Simulation summary

## CsCl-type lithium iodide
PBEsol+SOC results
calculated minimum direct band gap: 2.139 eV
experimental value: LiI (Fm-3m): band gap = 5.9 eV

## rock-salt PbTe [Fm-3m], +1.5% biaxial strain in the (001) plane, other dimensions held
PBEsol0 results
calculated minimum direct band gap: 1.588 eV
experimental value: unstrained PbTe (rocksalt, Fm-3m): smallest direct gap = 0.32 eV (300 K)

## BiSbSe₃ [#160], nanosheet, layer number N = 1
HSEsol results
calculated minimum direct band gap: 1.452 eV

## MgZn3Se4 [I-42m]
PBE+D3(BJ) results
calculated minimum direct band gap: 1.649 eV

## NbNO [I41md], (110) surface, 4.2 Å film
HSE06@PBE results
calculated minimum direct band gap: 2.633 eV
experimental value: NbNO (P21/c): band gap = 2.1 eV (film)

## ordered Sc₀.₅Al₀.₅N [#166]
r2SCAN+rVV10 results
calculated minimum direct band gap: 3.038 eV

## rock-salt CaSe [Fm-3m], at 1.5 GPa
r²SCAN results
calculated minimum direct band gap: 3.434 eV
experimental value: CaSe (Fm-3m) at ambient pressure: smallest direct gap = 4.9 eV

## zinc-blende gallium(III) arsenide
GGA-PBE results
calculated minimum direct band gap: 0.337 eV
experimental value: band gap = 1.42 eV (sphalerite, 298 K)

## ordered AlP₀.₅As₀.₅ [#160]
DFT-LDA results
calculated minimum direct band gap: 2.110 eV

## NiCO₃ (nickel(II) carbonate) [#167], biaxially strained by +0.5% in the (0001) plane
mBJ results
calculated minimum direct band gap: 5.299 eV

## BiSbI₆ [#146], nanosheet, 2-layer stack
HSE06@PBE results
calculated minimum direct band gap: 2.870 eV

## LiKTe [#129]
r2SCANh results
calculated minimum direct band gap: 3.733 eV